Calculated properties

compound	space group	case	theory	remark	result	experiment
Ir5Rh	Cmmm	-	DFT-r2SCAN	-	colour CIELAB (L*) 90; colour CIELAB (a*) 0.00; colour CIELAB (b*) -1; colour CIELAB (C*) 1	-
C12H14N2O3	P-1	-	r²SCAN+rVV10	-	electrons per atom (filled shells, C 2p) 2.8; band centre from the valence band top (filled shells, C 2p) -5.13 eV; electrons per atom (filled shells, H 1s) 0.7; band centre from the valence band top (filled shells, H 1s) -5.40 eV; electrons per atom (filled shells, O 2p) 4.4; band centre from the valence band top (filled shells, O 2p) -3.79 eV	-
BaO14Sr4U3	Cmce	-	DFT-r2SCAN	-	shear modulus 48.2 GPa; Young's modulus 125 GPa; Poisson ratio 0.30; density 6.63 g/cm³; hydrostatic bulk modulus 101 GPa; universal anisotropy index 0.18	-
HfCo2Al	I4/mmm	-	DFT-r2SCAN	-	density of states within about 0.4 eV of the Fermi level 0.354 states/eV per atom; spin polarisation near the Fermi level 74.80 %; largest spin moment on one atom 0.767 μB	-
(001)-oriented AsTi2 surface	Pnma	16.3 Å film	DFT-r2SCAN	-	mean distance to the nearest neighbour 2.565 Å; distance between the film's outermost nuclei 14.56 Å; shortest distance between two atoms 2.525 Å	-
Sn2ZrS3Te3	P3m1	-	optB88-vdW	-	energy of formation -0.61 eV per atom	-
As2Ca2Ge	Cmc21	-	DFT-r2SCAN	-	gap slope with pressure -9.4 meV/GPa; calculated gap slope with log volume 0.47 eV; calculated least direct gap slope with log volume -0.79 eV; hydrostatic bulk modulus 49.5 GPa	-
Hf4Mn2Fe3Co3	P-1	-	DFT-r2SCAN	doubtful	energy of formation -0.29 eV per atom	-
KNa2As	Fm-3m	-	DFT-r2SCAN	-	density 2.710 g/cm³; mean distance to the nearest neighbour 3.169 Å; lattice constant a 7.320 Å; mean distance from the As site to its 8 nearest neighbours 3.169 Å	-
CdI4KRb	P21/m	-	r²SCAN+rVV10	-	mean Bader charge (Rb) 0.84 e; mean Bader charge (K) 0.84 e; mean Bader charge (Cd) 0.79 e; mean Bader charge (I) -0.62 e	-
K3PuV2O8	P-3m1	-	DFT-r2SCAN	-	energy above hull 14 meV/atom; cohesive energy 5.41 eV/atom; density 4.19 g/cm³; formation energy with spin-orbit coupling -2.692 eV/atom	-
Nb2Pd8Pt	C2/m	-	DFT-r2SCAN	-	colour CIELAB (L*) 83; colour CIELAB (a*) 0.00; colour CIELAB (b*) -2; colour CIELAB (C*) 2	-
K5NaCe2(SO4)6	C2/m	-	DFT-HSE06	-	calculated least direct gap 4.83 eV	-
CoSeTe	P3m1	-	r²SCAN+rVV10	-	resistivity times mean free path along worst axis 28.8 ×10⁻¹⁶ Ω m²	-
FeScSi2Ti	C2/m	-	DFT-r2SCAN	-	field gradient Vzz (Sc) -1.55 ×10²¹ V/m²; field gradient's asymmetry (Sc) 0.14; quadrupole coupling size (Sc) 8.25 MHz; highest NQR line (Sc) 1.76 MHz; field gradient Vzz (Ti) -3.59 ×10²¹ V/m²; field gradient's asymmetry (Ti) 0.79	-
ErScO3	Pnma	(021) surface	DFT-r2SCAN	-	surface energy 1.64 J/m²	-
GaMoO6Sn	P42nm	at 300 K	r²SCAN+U	-	frequency below which heat is carried (50%) 84 cm-1; frequency below which heat is carried (90%) 220 cm-1	-
Al6BN8Y	P3m1	-	TASK	doubtful	mean electron mass 2.36 electron masses	-
B14Br2Li10O25	F23	-	DFT-r2SCAN	-	energy above hull 0.0 meV/atom; cohesive energy 5.98 eV/atom; density 2.89 g/cm³	-
BeS	P42/mnm	at 300 K	DFT-r2SCAN	-	lattice thermal conductivity 67 W/(m K); isotopically pure lattice thermal conductivity 70 W/(m K); lattice thermal conductivity in 100 nm grains 31 W/(m K); lattice thermal diffusivity 33 mm²/s; isochoric heat capacity 2.02 MJ/(m³ K); heat capacity weighted anharmonic linewidth percent of frequency 0.45	-
AsKMg	P4/nmm	-	r²SCAN+rVV10	-	energy of formation -0.85 eV per atom	-
KPrS2	R-3m	hole-type charge carriers	DFT-HSE06	-	highest power factor over relaxation time (300 K) 9.7 ×10¹⁰ W/(m K² s); highest power factor over relaxation time (600 K) 33 ×10¹⁰ W/(m K² s); highest power factor over relaxation time (900 K) 56 ×10¹⁰ W/(m K² s)	-
(001)-oriented H7Mg2Sm surface	P41212	outermost layer half a plane of H, subsurface Mg, H, SmH3, H, Mg, 2 H, Mg, H, SmH3, H, Mg, 2 H, Mg, H, SmH3, H, Mg and 2 H, from the bulk band edges	DFT-HSE06	4f levels left out	surface electron affinity 3.57 eV	-
Ba4Sr5Au2	P2/m	-	r²SCAN+rVV10	-	layer spacing in the crystal 17.62 Å; shortest contact between layers 4.47 Å	-
Cu4La3Sn4	Immm	-	DFT-r2SCAN	-	bulk modulus 77 GPa	-
Ni3P2	R32	-	a learned potential, on a structure that the potential relaxed and DFT didn't	-	volume by a learned potential, on a structure that it relaxed and DFT didn't 13.13 Å³ per atom; formation energy by a learned potential, on a structure that it relaxed and DFT didn't -0.383 eV per atom; energy above rivals by a learned potential, on a structure that it relaxed and DFT didn't 131 meV per atom	-
O6Sn2Ti	P-31m	P-31m order with 33% unlike pairs	MN15	-	calculated band gap 5.63 eV	-
O12Ra4Ru3Zr	R-3m	-	DFT-r2SCAN	-	field gradient Vzz (Zr) 1.95 ×10²¹ V/m²; field gradient's asymmetry (Zr) 0.01; quadrupole coupling size (Zr) 8.30 MHz; highest NQR line (Zr) 2.49 MHz	-
CInZr2 MAX phase	P63/mmc	hole-type charge carriers	r²SCAN+SOC	The undoped crystal's own electrons and holes change the coefficient by 10 μV/K or more up to 10²¹ per cm³ at 300 K, up to 10²¹ at 600 K and up to 10²¹ at 900 K, and the second set's often at heavier doping and lower temperature too. Those values hang on the overlap, and on giving electrons and holes the same relaxation time. r2SCAN can close a real gap. HSE06 gives these bands no gap	Seebeck coefficient at 300 K (doping 1e+18 per cm³) 3 μV/K; Seebeck coefficient at 300 K (doping 1e+19 per cm³) 3 μV/K; Seebeck coefficient at 300 K (doping 1e+20 per cm³) 3 μV/K; Seebeck coefficient at 300 K (doping 1e+21 per cm³) 5 μV/K	-
hexagonal CW	P-6m2	-	MS-PBEl	-	volume 10.4 Å³ per atom	volume = 10.32 Å³/atom (diffraction)
NaNpF6	Fm-3m	-	r²SCAN+U	-	sizes of spin moments (with spin-orbit coupling, Np) 1.66 μB; net spin moment (with spin-orbit coupling) 1.88 μB per formula unit	-
Be2SeTe	I-42d	v(Te)	r²SCAN with HSE06 band edges	-	unpaired electrons (charge +2) 0.00; unpaired electrons (charge +1) 1; unpaired electrons (charge 0) 0.00; unpaired electrons (charge -2) 0.00	-